r2SCAN+U predicts that CoGaO₃ in R3̄ has an elastic constant (C11) of 437 GPa, an elastic constant (C12) of 180 GPa, an elastic constant (C13) of 160 GPa, an elastic constant (C33) of 383 GPa, an elastic constant (C44) of 122 GPa and an elastic constant (C14) of 10.4 GPa.
hybrid DFT (HSE06) predicts that PaHBrCl in R3m has a calculated least direct gap of 0.18 eV.
r2SCAN+rVV10 gives P63/mmc NiSb(0001) on I41/amd CaCrO4(110) a shortest distance across of 1.80 Å and an interface dipole of -0.754 eV.
r2SCAN+rVV10 predicts that V2MoTe6 in C2/m has a states at the Fermi level of 0.34 per eV per atom.
hybrid DFT (HSE06) gives CsSeCN in Pnma an electronic permittivity of 2.90, a refractive index of 1.70, a birefringence of 0.161, a reflectance below the gap of 0.068 and an electronic polarisability of 10.0 Å³ per formula unit.
hybrid DFT (HSE06) predicts that WCuIrRh in I4̄m2 has a lowest optical phonon at the zone centre (negative if imaginary) of 131.4 cm⁻¹.
revPBE+D3 predicts that Bi4Ge3O12 in I-43d has an isotropic shear modulus of 42.6 GPa, an isotropic Young's modulus of 102 GPa, an isotropic Poisson's ratio of 0.194, an elastic constant C11 of 117 GPa, an elastic constant C12 of 24.8 GPa and an elastic constant C13 of 24.8 GPa. Experimentally, Bi4Ge3O12 (I-43d) has a C11 of 115.8 GPa (single crystal, 298 K) and a C12 of 27 GPa (single crystal, 298 K).
DFT (r2SCAN) gives Ca₄GeP₄ in P4₂/nmc a rms displacement at 298 K (Ca, c) of 0.110 Å, a rms displacement at 298 K (Ca, perpendicular to c) of 0.098 Å, a rms displacement at 298 K (Ge, c) of 0.081 Å, a rms displacement at 298 K (Ge, perpendicular to c) of 0.086 Å, a rms displacement at 298 K (P, c) of 0.102 Å and a rms displacement at 298 K (P, perpendicular to c) of 0.091 Å.
DFT (r2SCAN) predicts that BaCrPdAs₂ in I4̄m2 has an electrons per atom (filled shells, Ba 5p) of 6.0, a band centre from the Fermi level (filled shells, Ba 5p) of -14.05 eV, an electrons per atom (filled shells, Cr 3d) of 5.0, a band centre from the Fermi level (filled shells, Cr 3d) of -2.14 eV, an electrons per atom (filled shells, Pd 4d) of 9.3 and a band centre from the Fermi level (filled shells, Pd 4d) of -3.52 eV.
hybrid DFT (HSE06) predicts that K₂GeSe₃ in P1̄ has a calculated least direct gap of 2.76 eV.
DFT (r2SCAN) predicts that Sr₂Mg₃Zn₂ in C2/m has a root mean square Fermi speed of 0.57 ×10⁶ m/s, a coupling weighted logarithmic mean phonon energy of 12 meV, a coupling weighted root mean square phonon energy of 15 meV, a lambda times mean square phonon energy of 97 meV², a phonon energy below which half of lambda lies of 12 meV and a highest phonon energy of 31 meV.
DFT (r2SCAN) predicts that Ir₄ZnAl₃ in Im3̄m has a bulk modulus of 249 GPa.
MACE-MPA-0 (machine-learned potential) gives B20 CoSi in P2₁3 (remark: without LO-TO splitting) a highest zone-center phonon of 413 cm⁻¹. Measurements on it find a highest zone-centre phonon of 423.4 cm⁻¹ (B20 cubic, single crystal, 40 K, inelastic neutron scattering).
BEEF-vdW gives W₂VMo in Fm3̄m a lowest optical phonon at the zone centre (negative if imaginary) of 165.4 cm⁻¹.
PET-OMAD-S (machine-learned potential) gives Ag₃TeSe₄ in Imma a formation energy of 0.0 eV per atom.
r2SCAN + SOC predicts that holes in La₃(TeO₆)(BO₃) in P6₃ (remark: The holes are so heavy that they may hop rather than move in bands, which the calculation assumes) has a highest power factor over relaxation time (300 K) of 3.8 ×10¹⁰ W/(m K² s), a highest power factor over relaxation time (600 K) of 5.9 ×10¹⁰ W/(m K² s) and a highest power factor over relaxation time (900 K) of 6.4 ×10¹⁰ W/(m K² s).
DFT (r2SCAN) gives the (211) surface of CaMg4Au2 in P42/mnm a surface energy of 0.8 J/m².
DFT (r2SCAN) predicts that Sr3Pt2Ga3 in Cmcm has a volume of 25 Å³ per atom.
DFT (r2SCAN) predicts that W₃Al₄ in I4/mmm has a permittivity at 633 nm (ε1) of 10 and a permittivity at 633 nm (ε2) of 13.
DFT (r2SCAN) predicts that ScPt₂Si₃ in C2/m has a states at the Fermi level of 0.39 per eV per atom.
DFT (r2SCAN) predicts that TlSc₂₃Se₂₄S₂₄ in P1 has a shear modulus of 29 GPa and a Young's modulus of 74 GPa.
r2SCAN + SOC gives electrons in RbPt2Se3 in R-3m (remark: The undoped crystal's own electrons and holes change the coefficient by 10 μV/K or more up to 10¹⁸ per cm³ at 900 K, and the second set's often at heavier doping and lower temperature too. Those values hang on the gap, and on giving electrons and holes the same relaxation time. r2SCAN usually makes a gap too narrow. HSE06 gives these bands a gap of 1.53 eV) a Seebeck coefficient at 900 K (doping 1e+18 per cm³) of -554 μV/K, a Seebeck coefficient at 900 K (doping 1e+19 per cm³) of -435 μV/K, a Seebeck coefficient at 900 K (doping 1e+20 per cm³) of -244 μV/K and a Seebeck coefficient at 900 K (doping 1e+21 per cm³) of -85 μV/K.
r2SCAN and HSE06 gives gamma-MnSe (remark: signs depend on the cell's orientation) a piezoelectric stress coefficient (e15) of -0.07 C/m², a piezoelectric stress coefficient (e31) of -0.13 C/m² and a piezoelectric stress coefficient (e33) of 0.20 C/m².
DFT (r2SCAN) gives CaLa₃Cu₂ in Pmc2₁ an interband ε2 (3 eV) of 7.8 and an interband ε2 (5 eV) of 5.2.
r2SCAN+rVV10 and r2SCAN gives bulk Janus 3R-MoSeS a largest longitudinal e of 0.54 C/m², a largest longitudinal d of 4.2 pC/N, a largest shear d of 7.9 pC/N, a size of hydrostatic d of 3.9 pC/N, a largest longitudinal g of 70.7 mV m/N and a largest thickness coupling k2 of 1.3 %.
DFT (r2SCAN) predicts that ScZrSb in I4/mmm has a shear modulus of 41.0 GPa, a Young's modulus of 106 GPa, a Poisson ratio of 0.29, a density of 6.19 g/cm³, a hydrostatic bulk modulus of 84.6 GPa and a universal anisotropy index of 0.65.
hybrid DFT (HSE06) predicts that HfFe₂Ge in Fm3̄m has a calculated band gap of 1.7 eV.
hybrid DFT (HSE06) gives Sc4AuGa3 in P4/mmm a formation energy of -0.7 eV per atom.
r2SCAN+U gives MnCrO3 in P-1 a bulk modulus of 202 GPa.
r2SCAN+U predicts that Cs₃VF₆ in R3̄m has a site moments (V) of 1.54 μB.
PET-MAD-S 1.6+D3(BJ) (machine-learned potential) gives Hg₄Mg₃Se₂Te₅ in R3m a lowest optical phonon at the zone centre (negative if imaginary) of 13.55 cm⁻¹.
DFT (r2SCAN) gives hcp Ni in P63/mmc a colour CIELAB (L*) of 87, a colour CIELAB (a*) of 0.00, a colour CIELAB (b*) of 3 and a colour CIELAB (C*) of 3.